Task: estimate the r²SCAN with spin–orbit coupling result for electrons in antifluorite K2PtCl6 in Fm-3m.
Answer: Seebeck coefficient at 600 K (doping 1e+18 per cm³) -626 μV/K, Seebeck coefficient at 600 K (doping 1e+19 per cm³) -428 μV/K, Seebeck coefficient at 600 K (doping 1e+20 per cm³) -236 μV/K and Seebeck coefficient at 600 K (doping 1e+21 per cm³) -80 μV/K

Q: What does r²SCAN with spin–orbit coupling give for hole transport in tetragonal CuAl3P2Se2 in #115 (remark: The undoped crystal's own electrons and holes change the coefficient by 10 μV/K or more up to 10¹⁸ per cm³ at 900 K, and the second set's often at heavier doping and lower temperature too. Those values hang on the gap, and on giving electrons and holes the same relaxation time. r2SCAN usually makes a gap too narrow. HSE06 gives these bands a gap of 1.87 eV)?
A: The Seebeck coefficient at 900 K (doping 1e+18 per cm³) is 629 μV/K, the Seebeck coefficient at 900 K (doping 1e+19 per cm³) is 583 μV/K, the Seebeck coefficient at 900 K (doping 1e+20 per cm³) is 387 μV/K and the Seebeck coefficient at 900 K (doping 1e+21 per cm³) is 188 μV/K.

Q: What does r2SCAN give for monoclinic Sr3Ca2Ag4 in #12?
A: The energy of formation is -0.21 eV per atom.

Task: estimate the r2SCAN result for hexagonal ZrNiGe(10-10) surface in #186 (7.1 Å thick film).
Answer: work function 4.78 eV

Q: What does r²SCAN with spin–orbit coupling give for electrons in BaAu2SnS4 in I222 (remark: The undoped crystal's own electrons and holes change the coefficient by 10 μV/K or more up to 10¹⁸ per cm³ at 900 K, and the second set's often at heavier doping and lower temperature too. Those values hang on the gap, and on giving electrons and holes the same relaxation time. r2SCAN usually makes a gap too narrow. HSE06 gives these bands a gap of 1.46 eV)?
A: The Seebeck coefficient at 900 K (doping 1e+18 per cm³) is -529 μV/K, the Seebeck coefficient at 900 K (doping 1e+19 per cm³) is -348 μV/K, the Seebeck coefficient at 900 K (doping 1e+20 per cm³) is -175 μV/K and the Seebeck coefficient at 900 K (doping 1e+21 per cm³) is -79 μV/K.

Task: estimate the r2SCAN result for tetragonal SrAu3Ga in #107.
Answer: energy of formation -0.60 eV per atom

Q: What does r²SCAN+rVV10 give for F-43m ZnS(110) on a P-43m Cu3TaS4(110) substrate?
A: The work of separation is 0.803 J/m², the shortest distance across is 2.19 Å and the interface dipole is 0.285 eV.

Q: What does r²SCAN+rVV10 give for rhombohedral AuBi2As in #160?
A: The interband ε2 (3 eV) is 9.8 and the interband ε2 (5 eV) is 3.4.

Q: What does r2SCAN give for Ba8RhPdPt2 in Cmmm?
A: The plasma frequency is 1.91 eV, the rms Fermi velocity is 3.79 ×10⁵ m/s, the resistivity times mean free path is 54.1 ×10⁻¹⁶ Ω m², the lowest plasma frequency is 1.89 eV, the highest plasma frequency is 1.95 eV and the resistivity times mean free path along best axis is 49.0 ×10⁻¹⁶ Ω m².

Q: What does r2SCAN give for orthorhombic BaW2N4 in #25 (spin polarisation off)?
A: The energy of formation is -0.64 eV per atom.

Q: What does r²SCAN with spin–orbit coupling give for holes in Ca3TeSe2 in P-3m1?
A: The Seebeck coefficient at 300 K (doping 1e+18 per cm³) is 419 μV/K, the Seebeck coefficient at 300 K (doping 1e+19 per cm³) is 230 μV/K, the Seebeck coefficient at 300 K (doping 1e+20 per cm³) is 85 μV/K and the Seebeck coefficient at 300 K (doping 1e+21 per cm³) is 27 μV/K.

Measurements on Na2NiO2 (Cmc21) find a volume of 11.84 Å³/atom (diffraction).
Task: estimate the PBEsol result for trigonal Na2NiO2 in #164.
Answer: volume 13.6 Å³ per atom

Task: estimate the r2SCAN result for CaMg2N2 in P-3m1.
Answer: highest mode slope 4.0 cm-1/GPa, highest mode Gruneisen parameter 0.86, least Gruneisen parameter of modes from 50 cm-1 0.81 and bulk modulus 110 GPa

Task: estimate the r2SCAN result for HfZr3Ni2 in Fmm2.
Answer: shear modulus 25.1 GPa, Young's modulus 70.7 GPa, Poisson ratio 0.41, density 8.69 g/cm³, hydrostatic bulk modulus 127 GPa and universal anisotropy index 1.1

Q: What does PBE0 give for silicon on the hafnium site paired with silicon on the hafnium site in ordered Hf0.5Zr0.5O2 in #7 (modeled as an ordered alloy) (remark: some electrons of Si_Hf–Si_Hf(-2) may be the host's own)?
A: The transition level above valence band (0/-2) is 5.19 eV.

Q: What does r²SCAN+rVV10 give for P6_3/mmc Ti2AlC(0001) on a Fm-3m CaF2(111) substrate?
A: The shortest distance across is 2.23 Å and the interface dipole is 2.43 eV.